Calculations on CsClF<sub>6</sub> (space group No. 148) (-0.8% biaxial strain in the (0001) plane) with SevenNet-l3i5 (machine-learned potential) yield a cell volume per atom of 18.5 Å³/atom. Calculations on As<sub>2</sub>Se<sub>2</sub>S (space group No. 166) with r2SCAN+rVV10 yield a cell volume per atom of 22.1 Å³/atom. Calculations on Sc<sub>2</sub>PdSb<sub>3</sub> (space group No. 115) (-1.5% biaxial strain in the (001) plane) with SevenNet-l3i5 (machine-learned potential) (remark: doubtful: it relaxed to a cell whose proportions differ from the given one's by over 8%) yield a cell volume per atom of 22.3 Å³/atom. Calculations on NaC<sub>3</sub>H<sub>2</sub>O<sub>3</sub>N<sub>3</sub>·H<sub>2</sub>O (space group No. 2) with r2SCAN+rVV10 yield a cell volume per atom of 9.4 Å³/atom. Experimentally, it has a volume of 9.97 Å³/atom (296 K, diffraction). With PBEsol, we obtain for ordered Sn<sub>0.4</sub>Ge<sub>0.6</sub> (space group No. 160) a cell volume per atom of 27.5 Å³/atom. With r²SCAN, we obtain for Cs<sub>3</sub>VF<sub>8</sub> (space group No. 186) a cell volume per atom of 20.7 Å³/atom. Calculations on La<sub>2</sub>Ni<sub>3</sub>Si (space group No. 194) with r²SCAN yield a cell volume per atom of 17.1 Å³/atom. With LDA, we obtain for VAl<sub>2</sub> (space group No. 65) a cell volume per atom of 14.0 Å³/atom. With r²SCAN, we obtain for SnGe2SiO8 (space group P2/m) a cell volume per atom of 9.6 Å³/atom. With r²SCAN, we obtain for Th2AuSi3 (space group P-6m2) a cell volume per atom of 21.3 Å³/atom. With MACE-MPA-0 (machine-learned potential), we obtain for CsBe<sub>4</sub>As<sub>3</sub> (space group No. 123) a cell volume per atom of 19.0 Å³/atom. With EAM (force field), we obtain for TiMo<sub>4</sub>Co (space group No. 12) a cell volume per atom of 15.3 Å³/atom. Calculations on WTa<sub>2</sub>Se<sub>6</sub> (space group No. 187) with rev-vdW-DF2 yield a cell volume per atom of 22.1 Å³/atom. Calculations on ordered TiNbSe<sub>0.75</sub>S<sub>0.25</sub> (space group No. 107) with r2SCAN+D3(BJ) yield a cell volume per atom of 17.9 Å³/atom. With PBEsol, we obtain for Ag<sub>6</sub>SeO<sub>6</sub> (space group No. 148) a cell volume per atom of 13.4 Å³/atom. With r2SCAN+rVV10, we obtain for CoGa<sub>2</sub>Se<sub>3</sub> (space group No. 164) a cell volume per atom of 21.6 Å³/atom. With r2SCAN+rVV10, we obtain for Ba3Ac2UAs6 (space group C2/m) a cell volume per atom of 32.6 Å³/atom. With r2SCAN+U+rVV10, we obtain for NaMn<sub>5</sub>Br<sub>12</sub> (space group No. 12) a cell volume per atom of 27.1 Å³/atom. Calculations on PuS<sub>2</sub>Br<sub>2</sub> (space group No. 12) with r2SCAN+rVV10 yield a cell volume per atom of 29.4 Å³/atom. Calculations on SrGeMoO<sub>5</sub> (space group No. 15) with r2SCAN+U yield a cell volume per atom of 13.4 Å³/atom. Calculations on BiPd<sub>2</sub>ZrS<sub>6</sub> (space group No. 14) (no spin) with r2SCAN+rVV10 yield a cell volume per atom of 20.6 Å³/atom. Calculations on Dy4Zr3O12 (space group P-1) with r²SCAN yield a cell volume per atom of 13.2 Å³/atom. With r2SCAN+rVV10, we obtain for Li2UBr6 (space group #163) a cell volume per atom of 28.4 Å³/atom. Calculations on Fe2Co2Al (space group R-3m) with r2SCAN+rVV10 yield a cell volume per atom of 11.5 Å³/atom.